Hg2Cd (I4/mmm), compare: elements | RPBE | GGA-RPBE atomic volume 32.07 Å³ per atom | ΔEf (RPBE) 0.171 eV per atom
Ir4La3P4 (Immm) | r²SCAN | resistivity × MFP, worst axis 76.2 ×10⁻¹⁶ Ω m²
P (P2/m) | HSE06+D3(BJ) | N(E) within ~0.4 eV of EF 0.037 states/eV per atom | GH 32.63 GPa | modulus of elasticity (Hill average) 76.82 GPa | Poisson's ratio from the Hill-averaged bulk and shear moduli 0.177 [measured: P (white, I-43m): shear modulus 1.77 GPa, Young's modulus 4.61 GPa, Poisson's ratio 0.335]
antifluorite Be2C, Li-on-Be substitution, in the growth that favours it most | r²SCAN with HSE06 band edges | defect formation energy with EF halfway between the VBM and CBM 0.51 eV
HfNa2BaSe4 (I-42m) | PBEsol | static dielectric constant κ 13
Ti3MnCu2Se8 (R-3m) | r²SCAN+SOC | copper orbital moment m_orb for S ∥ c 0.002 μB | titanium orbital moment m_orb for S ∥ c -0.004 μB | μ_orb of Cu (spins ∥ a) 0.004 μB | μ_orb of Ti (spins ∥ a) -0.008 μB
SnAuCu2 (Ama2) | r²SCAN | ratio of absorption cross-section to particle volume for a small sphere suspended in water at wavelengths of 400 to 700 nm 17 μm²/μm³ | ratio of absorption cross-section to particle volume for a small sphere suspended in water at wavelengths of 700 to 1350 nm 4.0 μm²/μm³
Mo2NiO7 (C2/c) | r²SCAN+U+rVV10 (remark: the magnetic order is undecided) | site magnetic moment (max.) 1.69 μB | spontaneous magnetization 0.21 T | energy gain of the FM state over the most stable alternative spin configuration 0.0 meV per magnetic atom
Pd7ZrSb2 (I4/mmm) | r²SCAN | electric field gradient (EFG) Vzz at zirconium nuclei -0.92 ×10²¹ V/m² | (Vxx − Vyy)/Vzz at the Zr site 0.00 | absolute value of the nuclear quadrupole coupling constant of zirconium 3.90 MHz | highest pure quadrupole resonance frequency of zirconium 1.17 MHz | electric field gradient (EFG) Vzz at antimony nuclei -5.31 ×10²¹ V/m² | (Vxx − Vyy)/Vzz at the Sb site 0.00
Cu4Au3Rh (I4/mmm) | r²SCAN | formation energy from the elements 0.0 eV per atom
double perovskite TaAlSr2O6 (Fm-3m) | r²SCAN | length of lattice vector a 7.787 angstrom | density ρ 6.741 g/cc | average nearest-neighbor distance ⟨dNN⟩ 2.088 angstrom | average distance from Sr to its 12 nearest neighbors 2.753 angstrom [measured: a = 7.791 Å (double perovskite)]
PaCu2K2S4 (C2/m) | r²SCAN | energy offset ΔE to the next same-spin valence band 1.19 eV
Co2Gd3Ge3 (Cmcm) | r²SCAN | plasma energy 2.37 eV | rms band velocity at the Fermi level 3.69 ×10⁵ m/s | figure of merit ρ0λ 34.3 ×10⁻¹⁶ Ω m² | ωp,min 1.84 eV | max. plasma freq. 2.94 eV | product of resistivity and electron mean free path along the most favourable axis 23.0 ×10⁻¹⁶ Ω m²
Sn2TiZr5 (I4/mmm) | HSE06 | formation energy from the elements -0.4 eV per atom
Ca2B6O11 (P21/c), Ca vacancy, site 4e at 0.03 0.01 0.28 | r²SCAN with HSE06 band edges | (−/2−) level relative to the valence band maximum 2.51 eV | (−/2−) level's depth below the conduction band minimum 5.01 eV
Pb2CdSe2Te (P-3m1) | HSE12 | theoretical width of the largest electronic gap close to EF 1.135 eV | theoretical ε(lowest unoccupied) − ε(highest occupied) 1.135 eV
TcMo7Zn23CuN32 (Cm) | r²SCANh | theoretical Eg^SOC 1.89 eV | E_hull (compound itself excluded from the hull) 15 meV atom⁻¹
pyrochlore Sn2La2O7 | r²SCAN | E_above_hull 0.0 meV atom⁻¹ | cohesion energy 5.93 eV per atom | density ρ 6.75 g/cc | ΔHf (incl. SOC) -2.809 eV per atom [measured: formation enthalpy -3091 kJ/mol (drop solution calorimetry with the oxides' enthalpies)]
Zn5Ca (Cmcm) | r²SCAN | resistivity × MFP, worst axis 17.4 ×10⁻¹⁶ Ω m²
film of Pnnm InS(010) on I-42d AgInSe2(110) | r²SCAN+rVV10 | W_sep 0.64 J/m² | shortest nearest-neighbour distance across the interface 2.47 angstrom | interface dipole 0.77 eV
MoMgO4 (C2/c), F-on-O substitution (2-fold site), 1 in 24 | DSH | theoretical ε(lowest unoccupied) − ε(highest occupied) 3.965 eV | total magnetization of the cell 1 μB | maximum local spin moment 0.542 μB
Co2Fe8Ba3K2As10 (C2/m), double counting: fixed, bands: r2scan, kelvin: 600 | r²SCAN+DMFT at 600 K with a fixed double counting | magnetic-ion character at the poorer band edge in DMFT, set to 0 if gapless or if a wide band determines the gap 0.00 %
Re2CuNaO8 (C2/m) | r²SCAN | dNN(Re–O) 1.71 angstrom | dNN(Cu–O) 2.01 angstrom | dNN(Na–O) 2.29 angstrom
C10H14FN5O5 (P21) | r²SCAN+rVV10 | V/N 9 Å³ per atom
Bi4Sc6SeS (C2/m) | WC (remark: doubtful: it includes the strain energy of another functional's geometry) | formation energy from the elements -1.1 eV per atom
F-43m InSb(110)/Pna21 BeSiN2(010) interface | r²SCAN+rVV10 with HSE06 band edges | VBM of the film relative to the substrate 2.38 eV | CBM of the film relative to the substrate -4.04 eV
Al4GaP5 (Imm2) | r²SCAN | E_above_hull 2 meV atom⁻¹ | cohesion energy 4.11 eV per atom | density ρ 2.69 g/cc
PtNi8Co4 (C2/m) | r²SCAN | spontaneous magnetization 1.12 T | spin polarization P at the Fermi energy -73 %
orthorhombic BeSiN2 (Pna21), Au-on-Be substitution, 1 in 8 | r²SCAN | total magnetization of the cell 1 μB | maximum local spin moment 0.340 μB
Cs2SiCl5I (I4mm) | PET-MAD-S 1.6+D3(BJ) (machine-learned potential) | lowest zone-center optical phonon frequency (negative if imaginary) 46.22 cm⁻¹
Co7In (Fm-3m) | PBEsol (remark: doubtful) | N(E) within ~0.2 eV of EF 1.577 states/eV per atom
Rh5Mg2B2Sb (P4/mbm) | r²SCAN | electric field gradient (EFG) Vzz at magnesium nuclei 0.69 ×10²¹ V/m² | (Vxx − Vyy)/Vzz at the Mg site 0.03 | absolute value of the nuclear quadrupole coupling constant of magnesium 3.34 MHz | highest pure quadrupole resonance frequency of magnesium 1.00 MHz | electric field gradient (EFG) Vzz at boron nuclei -0.40 ×10²¹ V/m² | (Vxx − Vyy)/Vzz at the B site 0.83